DFT results

MgAlNpO6 [P-31c, trigonal] by r2SCAN → calculated E_gap 1.0 eV
Pt3SnSb2 [Cmcm, orthorhombic] by MACE-MPA-0 (machine-learned potential) → frequency of the lowest Γ-point optical mode (negative values denote imaginary frequencies) 49.07 cm-1
K2MoOCl5 [I4mm] by r2SCAN+U+rVV10 → VB1–VB2 splitting in the spin channel of the VBM 0.00 eV
Sc4RuCu3 [P4/mmm] by r2SCAN → N_3d(EF) of Sc in states/(eV·Sc atom) 0.70, N_4d(EF) of Ru in states/(eV·Ru atom) 0.28, N_3d(EF) of Cu in states/(eV·Cu atom) 0.12
FeNi15Ga2Sb2 [R-3m] by r2SCAN → net magnetic moment μ 0.4 μB per atom
Sr2Nb2O7 [Cmc21, orthorhombic] by HSE06 → calculated E_gap 4.2 eV [expt.: band gap = 3.9 eV (layered perovskite)]
B11 TiAu by AM05 → mean atomic volume 16 Å3/atom [expt.: TiAu (Pm-3m): volume = 17.23 Å³/atom (diffraction)]
LiUTiSe4 [Imma, orthorhombic] by HSE06 → calculated min. direct gap 1.31 eV
CuUO4 [P21/c, monoclinic] by r2SCAN → net magnetic moment μ 0.0 μB per atom
CsNaS [P4/nmm, tetragonal] by r2SCAN+rVV10 shifted to the HSE06 gap → photon energy hν at the 1 per micron onset of direct absorption 3.74 eV, calculated onset–gap separation (E_onset − E_gap) 0.14 eV, photon energy hν at the 10 per micron onset of direct absorption 4.57 eV, 589 nm absorption coefficient due to k-conserving transitions 0.00 per μm, ideal PCE at 0.5 μm absorber thickness (direct transitions only) 0.3 %
GeP2 [Pbam, orthorhombic], point defect O_P, site 4h at 0.05 0.9 0.5 by r2SCAN+rVV10 with HSE06 band edges (remark: further charges may be stable) → E(+1/-1) - E_VBM 0.89 eV, E_CBM - E(+1/-1) 0.75 eV
cubic AlSb(110) with a tetragonal CuGaTe2(110) overlayer by r2SCAN+rVV10 with dielectric-dependent hybrid r2SCAN band edges → barrier height for holes going from CuGaTe2 to AlSb 0.19 eV
WMoO6 [Amm2], holes by r2SCAN + SOC → thermoelectric power at 900 K and a carrier density of 1e+18 cm⁻³ 825 μV/K, thermoelectric power at 900 K and a carrier density of 1e+19 cm⁻³ 626 μV/K, thermoelectric power at 900 K and a carrier density of 1e+20 cm⁻³ 428 μV/K, thermoelectric power at 900 K and a carrier density of 1e+21 cm⁻³ 230 μV/K
BaSr2LaIn4 [R-3m, rhombohedral] by r2SCAN → ρλ along the worst axis 21.9 ×10⁻¹⁶ Ω m²
WO2Cl2 [Pmc21], electrons by r2SCAN + SOC → thermoelectric power at 300 K and a carrier density of 1e+18 cm⁻³ -532 μV/K, thermoelectric power at 300 K and a carrier density of 1e+19 cm⁻³ -334 μV/K, thermoelectric power at 300 K and a carrier density of 1e+20 cm⁻³ -141 μV/K, thermoelectric power at 300 K and a carrier density of 1e+21 cm⁻³ -19 μV/K
LaY3Se4 [P63/mmc, hexagonal] by r2SCAN+rVV10 → enthalpy of formation -2.1 eV atom⁻¹
Na2TaPN4 [I-4, tetragonal] by r2SCAN → calculated E_gap 3.3 eV
La4NiCo3O12 [P-1, triclinic], at 600 K by r2SCAN+U → phononic part of the thermal conductivity for heat flow along the crystallographic a axis 2.3 W/(m K), lattice thermal conductivity along the b axis 2.3 W/(m K), lattice thermal conductivity along the c axis 1.8 W/(m K)
Cu2SiSe3(001) [Cc, monoclinic], top layer half a plane of Se, then 2 Se, from the bulk band edges by HSE06 → surface electron affinity 4.8 eV
Ca2Ga3Si [Pmm2, orthorhombic] by r2SCAN → incompressibility 58 GPa
InGaAl2N4 [Cm] by vdW-DF-C09 (remark: doubtful: it includes the strain energy of another functional's geometry) → enthalpy of formation -1.0 eV atom⁻¹
TlCr3S5 [C2/m, monoclinic] by r2SCAN and HSE06 → ωLO,max 388 cm-1
Mg2PdAu [Fm-3m] by r2SCAN → calculated band gap with SOC 0.00 eV
La3CoSiS7 [P63, hexagonal] by r2SCAN → maximum integrated spin magnetization within an atomic sphere 1.87 μB, avg. spin splitting (VBM − 1 eV to VBM) 0.003 eV, average spin splitting within 1 eV above the conduction band minimum 0.006 eV, ΔE (lowest non-altermagnetic order minus lowest altermagnetic order) 0.0 meV per magnetic atom
K3RhCl6 [P21/c, monoclinic] by HSE06 → calculated E_gap 3.4 eV
In2Sn5 [Immm], (100) surface, 8.4 Å film by WC → work function φ 3.9 eV
Au3Cu [I4/mmm, tetragonal], -2.4% biaxial strain in the (100) plane by r2SCAN → frequency of the lowest Γ-point optical mode (negative values denote imaginary frequencies) 80.59 cm-1
Cs2NaGdAt6 [Fm-3m, cubic] by r2SCAN + SOC → orbital magnetic moment of gadolinium with spins along the a axis 0.064 μB
Ta2PtSe6 [C2/m, monoclinic] by r2SCAN+rVV10 → mean atomic volume 22 Å3/atom
rock-salt YSb [Fm-3m], Y 3d core level, reference: yttrium, in space group 194 by r2SCAN → EB referred to the Fermi level 156.66 eV, BE shift 0.86 eV, ΔBE (initial-state contribution) 0.39 eV, relaxation contribution to the binding energy shift 0.47 eV
(NH4)2PO2NH2S [P-1] by r2SCAN+rVV10 → energy spacing of the two uppermost valence bands 0.08 eV
C3H5N5 [P21/c, monoclinic] by r2SCAN+rVV10 → ratio of bulk modulus to shear modulus 2.55, longitudinal acoustic velocity 3.80 km s⁻¹, transverse elastic wave velocity vt 1.93 km s⁻¹, Debye sound velocity vD 2.16 km s⁻¹, Debye temperature 314 K, minimum lattice contribution to the thermal conductivity 1.0 W/(m K)